Computed values

r²SCAN+U gives Co₇O₂(AsO₆)(AsO₄) in #74 a vibrational entropy (50 K) of 17 J/(mol K), a vibrational entropy (100 K) of 84 J/(mol K), a vibrational entropy (200 K) of 246 J/(mol K), a vibrational entropy (298 K) of 388 J/(mol K), a vibrational entropy (600 K) of 704 J/(mol K) and a vibrational entropy (1000 K) of 958 J/(mol K).
DFT-r2SCAN predicts that pyrochlore Lu₂Sn₂O₇ has a vibrational entropy (50 K) of 20 J/(mol K), a vibrational entropy (100 K) of 66 J/(mol K), a vibrational entropy (200 K) of 157 J/(mol K), a vibrational entropy (298 K) of 234 J/(mol K), a vibrational entropy (600 K) of 400 J/(mol K) and a vibrational entropy (1000 K) of 535 J/(mol K). In the lab, it shows a standard entropy of 229.8 J/(mol K) (powder, 298.15 K, adiabatic calorimetry from 8 K).
DFT-r2SCAN gives Li₂Ti₃O₇ in #11 a vibrational entropy (50 K) of 6 J/(mol K), a vibrational entropy (100 K) of 32 J/(mol K), a vibrational entropy (200 K) of 113 J/(mol K), a vibrational entropy (298 K) of 190 J/(mol K), a vibrational entropy (600 K) of 365 J/(mol K) and a vibrational entropy (1000 K) of 510 J/(mol K).
DFT-r2SCAN gives Mg₂ZnS₃ in #9 a vibrational entropy (50 K) of 13.2 J/(mol K), a vibrational entropy (100 K) of 45.0 J/(mol K), a vibrational entropy (200 K) of 109.8 J/(mol K), a vibrational entropy (298 K) of 159.6 J/(mol K), a vibrational entropy (600 K) of 257.4 J/(mol K) and a vibrational entropy (1000 K) of 331.8 J/(mol K).
DFT-r2SCAN gives Co₂TiSi in #225 a vibrational entropy (50 K) of 2.4 J/(mol K), a vibrational entropy (100 K) of 17.6 J/(mol K), a vibrational entropy (200 K) of 58.4 J/(mol K), a vibrational entropy (298 K) of 91.2 J/(mol K), a vibrational entropy (600 K) of 156.0 J/(mol K) and a vibrational entropy (1000 K) of 206.0 J/(mol K).
DFT-r2SCAN predicts that marcasite CrSb₂ has a vibrational entropy (50 K) of 13.8 J/(mol K), a vibrational entropy (100 K) of 41.1 J/(mol K), a vibrational entropy (200 K) of 83.1 J/(mol K), a vibrational entropy (298 K) of 111.0 J/(mol K), a vibrational entropy (600 K) of 162.0 J/(mol K) and a vibrational entropy (1000 K) of 199.8 J/(mol K). Experimentally, CrSb2 (Pnnm) has a standard entropy of 115 J/(mol K) (298.15 K, adiabatic calorimetry from 5 K).
DFT-r2SCAN predicts that topaz-type Al₂GeO₄F₂ has a vibrational entropy (50 K) of 2.7 J/(mol K), a vibrational entropy (100 K) of 18.0 J/(mol K), a vibrational entropy (200 K) of 69.3 J/(mol K), a vibrational entropy (298 K) of 122.4 J/(mol K), a vibrational entropy (600 K) of 247.5 J/(mol K) and a vibrational entropy (1000 K) of 354.6 J/(mol K).
DFT-r2SCAN predicts that YMgIn in P-62m has a vibrational entropy (50 K) of 12.6 J/(mol K), a vibrational entropy (100 K) of 39.9 J/(mol K), a vibrational entropy (200 K) of 82.2 J/(mol K), a vibrational entropy (298 K) of 109.8 J/(mol K), a vibrational entropy (600 K) of 160.8 J/(mol K) and a vibrational entropy (1000 K) of 198.9 J/(mol K).
r²SCAN+U+rVV10 predicts that VOBr in #59 has a vibrational entropy (50 K) of 8.4 J/(mol K), a vibrational entropy (100 K) of 24.0 J/(mol K), a vibrational entropy (200 K) of 53.4 J/(mol K), a vibrational entropy (298 K) of 76.5 J/(mol K), a vibrational entropy (600 K) of 123.9 J/(mol K) and a vibrational entropy (1000 K) of 160.8 J/(mol K).
r²SCAN+rVV10 gives Cs₂HgPdCl₆ in #139 a vibrational entropy (50 K) of 99 J/(mol K), a vibrational entropy (100 K) of 210 J/(mol K), a vibrational entropy (200 K) of 355 J/(mol K), a vibrational entropy (298 K) of 448 J/(mol K), a vibrational entropy (600 K) of 618 J/(mol K) and a vibrational entropy (1000 K) of 745 J/(mol K).
r²SCAN+U predicts that orthorhombic LuFeO3 in Pnma has a vibrational entropy (50 K) of 7.5 J/(mol K), a vibrational entropy (100 K) of 26.0 J/(mol K), a vibrational entropy (200 K) of 67.0 J/(mol K), a vibrational entropy (298 K) of 102.5 J/(mol K), a vibrational entropy (600 K) of 179.0 J/(mol K) and a vibrational entropy (1000 K) of 240.0 J/(mol K).
r²SCAN+rVV10 predicts that C₁₀H₁₄MnN₈O₂ in #2 has a vibrational entropy (50 K) of 56 J/(mol K), a vibrational entropy (100 K) of 161 J/(mol K), a vibrational entropy (200 K) of 340 J/(mol K), a vibrational entropy (298 K) of 480 J/(mol K), a vibrational entropy (600 K) of 805 J/(mol K) and a vibrational entropy (1000 K) of 1124 J/(mol K).
r²SCAN+rVV10 gives Mg₃TeSe₂ in #9 a vibrational entropy (50 K) of 29.4 J/(mol K), a vibrational entropy (100 K) of 75.0 J/(mol K), a vibrational entropy (200 K) of 151.2 J/(mol K), a vibrational entropy (298 K) of 204.0 J/(mol K), a vibrational entropy (600 K) of 304.2 J/(mol K) and a vibrational entropy (1000 K) of 379.8 J/(mol K).
DFT-r2SCAN predicts that K₃ScSb₂O₆ in #164 has a vibrational entropy (50 K) of 25 J/(mol K), a vibrational entropy (100 K) of 96 J/(mol K), a vibrational entropy (200 K) of 223 J/(mol K), a vibrational entropy (298 K) of 318 J/(mol K), a vibrational entropy (600 K) of 506 J/(mol K) and a vibrational entropy (1000 K) of 655 J/(mol K).
r²SCAN+U gives Co3B7O13I in R3c a vibrational entropy (50 K) of 17 J/(mol K), a vibrational entropy (100 K) of 65 J/(mol K), a vibrational entropy (200 K) of 178 J/(mol K), a vibrational entropy (298 K) of 288 J/(mol K), a vibrational entropy (600 K) of 576 J/(mol K) and a vibrational entropy (1000 K) of 845 J/(mol K).
DFT-r2SCAN gives Li₆Sr₃Ta₂O₁₁ in #51 a vibrational entropy (50 K) of 24 J/(mol K), a vibrational entropy (100 K) of 97 J/(mol K), a vibrational entropy (200 K) of 268 J/(mol K), a vibrational entropy (298 K) of 420 J/(mol K), a vibrational entropy (600 K) of 750 J/(mol K) and a vibrational entropy (1000 K) of 1019 J/(mol K).
r²SCAN+rVV10 gives Ba2CdS3 in Pnma a vibrational entropy (50 K) of 31.2 J/(mol K), a vibrational entropy (100 K) of 86.4 J/(mol K), a vibrational entropy (200 K) of 169.8 J/(mol K), a vibrational entropy (298 K) of 225.0 J/(mol K), a vibrational entropy (600 K) of 326.4 J/(mol K) and a vibrational entropy (1000 K) of 402.6 J/(mol K).
DFT-r2SCAN predicts that Mn in #217 has a vibrational entropy (50 K) of 2.4 J/(mol K), a vibrational entropy (100 K) of 9.7 J/(mol K), a vibrational entropy (200 K) of 22.8 J/(mol K), a vibrational entropy (298 K) of 31.9 J/(mol K), a vibrational entropy (600 K) of 48.7 J/(mol K) and a vibrational entropy (1000 K) of 61.4 J/(mol K). When it is measured, the standard entropy is 31.76 J/(mol K) (298 K).
DFT-r2SCAN predicts that Zn4MnOS4 in Cm has a vibrational entropy (50 K) of 30 J/(mol K), a vibrational entropy (100 K) of 91 J/(mol K), a vibrational entropy (200 K) of 202 J/(mol K), a vibrational entropy (298 K) of 286 J/(mol K), a vibrational entropy (600 K) of 449 J/(mol K) and a vibrational entropy (1000 K) of 574 J/(mol K).
DFT-r2SCAN predicts that Zn₂Sn₂AsP₃ in #5 has a vibrational entropy (50 K) of 28.8 J/(mol K), a vibrational entropy (100 K) of 83.2 J/(mol K), a vibrational entropy (200 K) of 178.4 J/(mol K), a vibrational entropy (298 K) of 247.2 J/(mol K), a vibrational entropy (600 K) of 379.2 J/(mol K) and a vibrational entropy (1000 K) of 480.0 J/(mol K).
DFT-r2SCAN predicts that Li₂U₃O₇(PO₄)₂ in #141 has a vibrational entropy (50 K) of 46 J/(mol K), a vibrational entropy (100 K) of 141 J/(mol K), a vibrational entropy (200 K) of 319 J/(mol K), a vibrational entropy (298 K) of 460 J/(mol K), a vibrational entropy (600 K) of 770 J/(mol K) and a vibrational entropy (1000 K) of 1030 J/(mol K).
DFT-r2SCAN gives BaV2SiO8 in P-3 a vibrational entropy (50 K) of 19 J/(mol K), a vibrational entropy (100 K) of 61 J/(mol K), a vibrational entropy (200 K) of 148 J/(mol K), a vibrational entropy (298 K) of 222 J/(mol K), a vibrational entropy (600 K) of 390 J/(mol K) and a vibrational entropy (1000 K) of 533 J/(mol K).
r²SCAN+rVV10 predicts that In₂GaF₅ in #15 has a vibrational entropy (50 K) of 45.6 J/(mol K), a vibrational entropy (100 K) of 104.0 J/(mol K), a vibrational entropy (200 K) of 196.0 J/(mol K), a vibrational entropy (298 K) of 263.2 J/(mol K), a vibrational entropy (600 K) of 392.8 J/(mol K) and a vibrational entropy (1000 K) of 492.8 J/(mol K).
DFT-r2SCAN predicts that Sr₃N₂ in #148 has a vibrational entropy (50 K) of 16.0 J/(mol K), a vibrational entropy (100 K) of 51.5 J/(mol K), a vibrational entropy (200 K) of 112.5 J/(mol K), a vibrational entropy (298 K) of 156.0 J/(mol K), a vibrational entropy (600 K) of 238.5 J/(mol K) and a vibrational entropy (1000 K) of 301.5 J/(mol K).
DFT-r2SCAN predicts that Sr₂Bi₂O₇ in #74 has a vibrational entropy (50 K) of 25 J/(mol K), a vibrational entropy (100 K) of 81 J/(mol K), a vibrational entropy (200 K) of 186 J/(mol K), a vibrational entropy (298 K) of 270 J/(mol K), a vibrational entropy (600 K) of 441 J/(mol K) and a vibrational entropy (1000 K) of 576 J/(mol K).
r²SCAN+rVV10 gives C₆H₄MoN₆O₈Zn₂ in #121 a vibrational entropy (50 K) of 68 J/(mol K), a vibrational entropy (100 K) of 162 J/(mol K), a vibrational entropy (200 K) of 316 J/(mol K), a vibrational entropy (298 K) of 440 J/(mol K), a vibrational entropy (600 K) of 737 J/(mol K) and a vibrational entropy (1000 K) of 1015 J/(mol K).
DFT-r2SCAN predicts that NaLi₂Sb in #225 has a vibrational entropy (50 K) of 12.4 J/(mol K), a vibrational entropy (100 K) of 39.6 J/(mol K), a vibrational entropy (200 K) of 87.6 J/(mol K), a vibrational entropy (298 K) of 122.4 J/(mol K), a vibrational entropy (600 K) of 188.8 J/(mol K) and a vibrational entropy (1000 K) of 238.8 J/(mol K).
r²SCAN+rVV10 predicts that IrSb₃S₆ in #11 has a vibrational entropy (50 K) of 45 J/(mol K), a vibrational entropy (100 K) of 114 J/(mol K), a vibrational entropy (200 K) of 235 J/(mol K), a vibrational entropy (298 K) of 322 J/(mol K), a vibrational entropy (600 K) of 488 J/(mol K) and a vibrational entropy (1000 K) of 614 J/(mol K).
DFT-r2SCAN predicts that Ba₂SrSi₆O₁₂N₂ in #147 has a vibrational entropy (50 K) of 32 J/(mol K), a vibrational entropy (100 K) of 110 J/(mol K), a vibrational entropy (200 K) of 267 J/(mol K), a vibrational entropy (298 K) of 398 J/(mol K), a vibrational entropy (600 K) of 706 J/(mol K) and a vibrational entropy (1000 K) of 973 J/(mol K).
DFT-r2SCAN predicts that ZnGaAlS₄ in #82 has a vibrational entropy (50 K) of 15.4 J/(mol K), a vibrational entropy (100 K) of 53.2 J/(mol K), a vibrational entropy (200 K) of 126.7 J/(mol K), a vibrational entropy (298 K) of 183.4 J/(mol K), a vibrational entropy (600 K) of 296.8 J/(mol K) and a vibrational entropy (1000 K) of 383.6 J/(mol K).
r²SCAN+rVV10 gives InGeAsS in #156 a vibrational entropy (50 K) of 21.6 J/(mol K), a vibrational entropy (100 K) of 52.8 J/(mol K), a vibrational entropy (200 K) of 103.6 J/(mol K), a vibrational entropy (298 K) of 139.2 J/(mol K), a vibrational entropy (600 K) of 206.0 J/(mol K) and a vibrational entropy (1000 K) of 256.4 J/(mol K).
r²SCAN+U gives BiCoTeO₆ in #163 a vibrational entropy (50 K) of 13.5 J/(mol K), a vibrational entropy (100 K) of 44.1 J/(mol K), a vibrational entropy (200 K) of 108.9 J/(mol K), a vibrational entropy (298 K) of 167.4 J/(mol K), a vibrational entropy (600 K) of 298.8 J/(mol K) and a vibrational entropy (1000 K) of 406.8 J/(mol K).